DFT results

At the r2SCAN level, W2NbCN2 (P3m1) shows a density of states within about 0.2 eV of the Fermi level of 0.322 states/eV per atom, a Drude plasma energy (mean over directions) of 4.300 eV, a Drude plasma energy (in the basal plane) of 4.654 eV, a Drude plasma energy (along c) of 3.486 eV, a resistivity times mean free path, ρλ (mean over directions) of 12.84 10⁻¹⁶ Ω m² and a resistivity times mean free path, ρλ (in the basal plane) of 11.26 10⁻¹⁶ Ω m².

At the HSE06 level, Cs2BaO2 (Pbcn) shows a computed band gap of 2.8 eV.

At the r2SCAN level, KNaNb2O6 (NKN) (Pmc21) shows a volume of 13 Å³ per atom.

At the PBE level, SiGe (Pmma) (-2.4% [001] uniaxial strain) shows a lowest optical phonon at the zone centre (negative if imaginary) of 96.61 cm⁻¹.

At the r2SCAN level, NaGeP (R3m) shows a density of 3.21 g/cm³ and an energy above competing phases of 23 meV/atom.

According to PBE, AgCrSe2 (silver chromium diselenide) (R3m) has a density of 6.16 g/cm³, an energy above competing phases of 22 meV/atom and a cohesive energy of 3.33 eV/atom.

According to r2SCAN, AgCl2 (silver(II) chloride) (Pnnm) has a largest atomic moment of 0.40 μB, a magnetisation of 0.15 T and a lead of parallel spins over the best other order of 3 meV per magnetic atom.

According to HSE06, CsLiPb2Te3 (R3m) has a computed least direct gap of 2.05 eV.

At the r2SCAN level, GeTeS (I212121) shows an electronic permittivity by r2SCAN of 7.73.

At the an optimally tuned hybrid (PBE-based) level, Sn2OF2 (C2/m) shows a tuned share of exact exchange at short range of 41.9 % and a spread of the Wannier function that it's tuned on of 2.09 Å².

According to PET-OMAD-S (machine-learned potential), hcp Sc (P63/mmc) has a volume of 24 Å³ per atom. Experimentally, it has a volume of 24.81 Å³/atom (diffraction).

At the LAK level, ZrRuCoSi2 (I-4m2) (remark: doubtful: the average over energy may be far from the value at the Fermi level itself, and can even change the other way) shows a density of states within about 0.2 eV of the Fermi level of 0.414 states/eV per atom.

At the r2SCAN level, TbBiTe3 (R3m) shows an electronic permittivity of 13.35.

At the r2SCAN+rVV10 level, I (elemental iodine) (Cmcm) shows a volume of 41 Å³ per atom. When I (Cmce) is measured, the volume is 41.15 Å³/atom (100 K, diffraction).

At the PET-OMAD-S (machine-learned potential) level, anatase titanium(IV) oxide (I41/amd) shows an elastic constant C44 of 38.41 GPa, a Poisson's ratio (Hill average) of 0.370, a longitudinal speed of sound in a polycrystal of 8.191 km/s, a transverse speed of sound in a polycrystal of 3.716 km/s and an elastic Debye temperature of 556.0 K. As measured, TiO2 (phase not stated) has a Debye temperature of 760 K (limit as T approaches 0 K). As measured, TiO2 (rutile, P42/mnm) has a Poisson's ratio of 0.28, a longitudinal speed of sound of 9.27 km/s (polycrystal) and a transverse speed of sound of 5.14 km/s (polycrystal, Hill average from single-crystal data).

At the r2SCAN+rVV10 level, NiTi2Te4 (C2/m) shows a density of 6.92 g/cm³, a cohesive energy of 4.20 eV/atom and a states at Fermi level of 0.44 per eV per atom.